| formula | conventional cell volume [Å³], lab-measured |
|---|---|
| Dy (hcp, P63/mmc, 2 atoms per cell, 298 K, average of several determinations) | 63 |
| Na2H10SO5 (Cmcm, 72 atoms per cell, diffraction) | 705 |
| C9H5Cl (P-1, Z = 4, 293 K, diffraction) | 648 |
| SrTmCuSe3 (Cmcm, Z = 4, single crystal, 293 K, single-crystal X-ray diffraction) | 571 |
| Mg2VO4 (spinel, Fd-3m, 56 atoms per cell) | 590 |
| FeH12C4SN2O4F3 (P-1, Z = 2, 293 K, diffraction) | 471 |
| Nd (α (hcp), P63/mmc, 4 atoms per cell) | 137 |
| Rb2ZrF6 (P-3m1, Z = 1, X-ray diffraction) | 158 |